formula & method & unit cell volume [Å³] \\
\hline
K2Ca(CO3)2 (R-3m, hexagonal axes, Z = 3, X-ray diffraction) & experiment & 454.2 \\